Simulation summary

When MnGeSi2N5 (C2/m) is calculated with DFT-r2SCAN, the mean atomic volume is 11.2 A^3/atom.

When TaNbPt2S6Se2 (Cm) is calculated with r2SCAN+D3(BJ), the mean atomic volume is 19.5 A^3/atom.

When CdZn4Se4Te (R3m) (+1% biaxial strain in the (0001) plane) is calculated with Stillinger-Weber (force field), the mean atomic volume is 25.0 A^3/atom.

We ran DFT-r2SCAN on LiLuPt2Be8 (R3m) and found that its mean atomic volume is 10.6 A^3/atom.

We ran DFT-PBEsol on SrGa2PtO6 (R-3) and found that its mean atomic volume is 13.6 A^3/atom.

When CaLaMgSbO6 (P21) is calculated with r2SCANh, the mean atomic volume is 12.2 A^3/atom.

When Ta4AlW5 (P4/mmm) (+2.4% (100) biaxial strain) is calculated with DFT-r2SCAN, the mean atomic volume is 16.9 A^3/atom.

We ran DFT-HSE06 on cubic perovskite SrFeO3 (Pm-3m) (+1.5% biaxial strain in the (110) plane) and found that its mean atomic volume is 11.5 A^3/atom.

When TlF (Pm-3m) is calculated with r2SCAN+rVV10, the mean atomic volume is 18.4 A^3/atom. Experimentally, TlF (Pma2) has a volume of 21.63 Å³/atom (diffraction).

We ran DFT-r2SCAN on PrNi2Bi2 (P4/nmm) and found that its mean atomic volume is 21.8 A^3/atom.

When PbZnS2 (Pmn2_1) (at 2 gigapascals) is calculated with r2SCAN+rVV10, the mean atomic volume is 23.5 A^3/atom.

When Al3PSb2 (P3m1) is calculated with PET-OMat-S (machine-learned potential), the mean atomic volume is 26.9 A^3/atom.

We ran DFT-r2SCAN on Sr2SnRuO6 (Fm-3m) and found that its mean atomic volume is 12.9 A^3/atom.

When Y2AlGe2 (P4/mbm) is calculated with DFT-r2SCAN, the mean atomic volume is 21.1 A^3/atom.

We ran DFT-r2SCAN on Rb2KPdF6 (I4/m) and found that its mean atomic volume is 17.9 A^3/atom.

When Zr6MnInBi (P-6) is calculated with DFT-r2SCAN, the mean atomic volume is 21.9 A^3/atom.